{"formula": "AlB2-type ScB₂", "case": "+1.5% shear strain between [11-20] and [1-100]", "xc": "DFT (LDA)", "DOS within ~0.2 eV of EF [states/eV per atom]": 0.305, "⟨vF⟩ [10⁵ m/s]": 6.040, "total energy per atom referenced to zero strain [meV per atom]": 1.624, "shear stress component [GPa]": 3.641}
{"formula": "tetragonal HfTiN₂ (hafnium titanium nitride)", "sg": "I4₁/amd, No. 141", "xc": "DFT-r2SCAN", "E_compound − E_competing phases [meV per atom]": 39, "D(EF) [per eV per atom]": 0.38}
{"formula": "SbBiSeTe₂", "case": "freestanding sheet, two layers, turned 180°, Te over Te", "xc": "PBE+D3", "interlayer binding energy Eb of the two sheets [J/m^2]": 0.206}
{"formula": "hexagonal Ag-Rh compound Ag₃Rh", "sg": "P6̄m2, No. 187", "case": "on the lattice of Ru3Rh", "xc": "DFT-PBEsol", "remark": "without LO-TO splitting", "ω_max(Γ) [1/cm]": 320}
{"formula": "orthorhombic Bi₂O₂S", "sg": "Pnnm, No. 58", "xc": "DFT-HSE06", "calculated Eg (direct) [eV]": 1.94}
{"formula": "zinc-blende ZnS", "sg": "F-43m", "xc": "PBEsol+D3", "hole effective mass (harmonic mean over directions) [m0]": 0.363, "experiment": "hole mass 0.59 m_e (zincblende, 300 K)"}
{"formula": "trigonal Fe₂ScO₆ (iron scandium oxide)", "sg": "P3̄1m, No. 162", "xc": "DFT-PBE", "volumetric mass density [g/cc]": 4.55, "cohesive energy of the solid [eV atom⁻¹]": 5.45}
{"formula": "CaReN3", "sg": "C2/c", "xc": "DFT-r2SCAN", "volumetric mass density [g/cc]": 5.76, "E_compound − E_competing phases [meV per atom]": -49, "cohesive energy of the solid [eV atom⁻¹]": 5.50}
{"formula": "LiMgInTeO6", "sg": "R3", "xc": "DFT-HSE06", "total magnetic moment per atom [μ_B/atom]": 0.0}
{"formula": "Sr2MgIrO6", "sg": "I4/m", "xc": "DFT-r2SCAN", "volumetric mass density [g/cc]": 6.60, "cohesive energy of the solid [eV atom⁻¹]": 5.27}
{"formula": "Sn2S3Se", "sg": "P21/m", "case": "sheet, 1 layer", "xc": "SevenNet-0+D3(BJ) (machine-learned potential)", "cleaving energy [J/m^2]": 0.3}
{"formula": "tetragonal CsLiCl₂ (cesium lithium chloride)", "sg": "I4̄m2, No. 119", "xc": "r2SCAN+rVV10", "volumetric mass density [g/cc]": 3.24, "E_compound − E_competing phases [meV per atom]": 36, "cohesive energy of the solid [eV atom⁻¹]": 3.45}
{"formula": "tetragonal ZnSiAs₂", "sg": "P4̄m2, No. 115", "xc": "PET-OMAD, quasi-harmonic to first order (on a structure that the potential relaxed and DFT didn't)", "MLIP-predicted CLTE at room temperature, averaged over the three axes [ppm/°C]": 4.5, "linear thermal expansivity α averaged over 300–1000 K with a machine-learned force field [ppm/°C]": 5.2, "mean Grüneisen constant at room temperature using a machine-learned force field": 0.55, "MLIP-predicted coefficient of thermal expansion αa at room temperature [ppm/°C]": 6.7, "linear thermal expansivity parallel to b at room temperature (machine-learned force field) [ppm/°C]": 6.7, "MLIP-predicted c-axis CTE at room temperature [ppm/°C]": 0.1}
{"formula": "BeZnS2", "sg": "P3m1", "xc": "PBEsol+D3(BJ)", "hole effective mass (harmonic mean over directions) [m0]": 0.543}
{"formula": "tetragonal Rb₄Cu₂Cd₅S₈ (rubidium copper cadmium sulfide)", "sg": "P4̄2m, No. 111", "xc": "DFT-r2SCAN", "formation energy from the elements [eV atom⁻¹]": -0.9}
{"formula": "trigonal Li-Mg-Ag compound LiMg₂Ag₃", "sg": "P3̄m1, No. 164", "xc": "LAK", "DOS within ~0.4 eV of EF [states/eV per atom]": 0.284}
{"formula": "tetragonal KMgAs (potassium magnesium arsenide)", "sg": "P4/nmm, No. 129", "xc": "DFT-PBEsol", "remark": "doubtful", "hole effective mass (harmonic mean over directions) [m0]": 0.630}
{"formula": "tetragonal Cs₂CaH₄ (cesium calcium hydride)", "sg": "I4/mmm, No. 139", "xc": "r2SCAN+rVV10", "volumetric mass density [g/cc]": 3.24, "E_compound − E_competing phases [meV per atom]": -4, "cohesive energy of the solid [eV atom⁻¹]": 2.35}
{"formula": "rhombohedral K-Pt-Au compound K₄PtAu₂", "sg": "R3̄m, No. 166", "xc": "DFT-HSE06", "calculated Eg (direct) [eV]": 1.48, "volumetric mass density [g/cc]": 4.82}
{"formula": "orthorhombic Ir-In-Sn compound IrInSn", "sg": "Fddd, No. 70", "xc": "DFT-r2SCAN", "volumetric mass density [g/cc]": 11.75, "E_compound − E_competing phases [meV per atom]": 76, "cohesive energy of the solid [eV atom⁻¹]": 4.48, "D(EF) [per eV per atom]": 0.38}
{"formula": "Nb5Si2B", "sg": "Ima2", "xc": "DFT-PBE", "volumetric mass density [g/cc]": 7.23, "E_compound − E_competing phases [meV per atom]": 6, "cohesive energy of the solid [eV atom⁻¹]": 6.96, "D(EF) [per eV per atom]": 0.23}
{"formula": "cubic RbI (rubidium iodide)", "sg": "Fm3̄m, No. 225", "case": "on the lattice of KI", "xc": "DFT-PBEsol", "⟨dNN⟩ [Å]": 3.507, "avg. NN distance at the Rb site (6 neighbors) [Å]": 3.507}
{"formula": "rhombohedral NaN₃ (sodium nitride)", "sg": "R3̄m, No. 166", "xc": "r2SCAN+rVV10", "mean atomic volume [Å³ per atom]": 14}
{"formula": "Pb3Ta4O13", "sg": "R3m", "xc": "DFT-r2SCAN", "total magnetic moment per atom [μ_B/atom]": 0.0}
{"formula": "AuGa2", "sg": "Fm-3m", "case": "+1.5% biaxial strain in the (001) plane", "xc": "DFT-r2SCAN", "e-ph resistivity at room temperature (I ∥ ab) [μΩ cm]": 10.12, "e-ph resistivity at room temperature (I ∥ c) [μΩ cm]": 11.13, "dimensionless electron–phonon coupling λel-ph": 0.578, "electron mean free path λ (300 K) [nm]": 10.73, "experiment": "unstrained AuGa2 (Fm-3m): resistivity 13 μΩ cm (295 K, quoted from Jan et al.), resistivity 12.9 μΩ cm (293 K, quoted from Jan and Pearson); unstrained AuGa2 (fluorite, Fm-3m): electron–phonon coupling constant 0.442 (single crystal, by McMillan's formula, from measured Tc, assuming mu* = 0.1)"}
{"formula": "monoclinic Rb₂KTaOS₃", "sg": "Cm, No. 8", "case": "wavelength: 1064", "xc": "crystal optics for second-harmonic generation (r2SCAN's bands, shifted to HSE06's gap)", "birefringence at 1064 nm": 0.135, "shortest phase-matching SHG output wavelength [nm]": 323}
{"formula": "ZnSnS2", "sg": "Pbcn", "xc": "DFT-r2SCAN", "calculated Eg (direct) [eV]": 2.33}
{"formula": "hexagonal Ti₂GeN", "sg": "P6₃/mmc, No. 194", "xc": "DFT-PBEsol", "mean atomic volume [Å³ per atom]": 12}
{"formula": "cubic Li-Ag-In compound LiAg₆In", "sg": "Fm3̄m, No. 225", "xc": "DFT-PBEsol", "formation energy from the elements [eV atom⁻¹]": -0.1}
{"formula": "orthorhombic Li₅Lu₅Mg₂O₁₂ (lithium lutetium magnesium oxide)", "sg": "Pmma, No. 51", "xc": "r2SCANh", "mean atomic volume [Å³ per atom]": 11}
{"formula": "chalcopyrite CuAlSe2", "sg": "I-42d", "xc": "HSE06+D3", "formation energy from the elements [eV atom⁻¹]": -0.8}
{"formula": "Rb2Mg2O3", "sg": "I213", "xc": "DFT-HSE06", "mean atomic volume [Å³ per atom]": 22}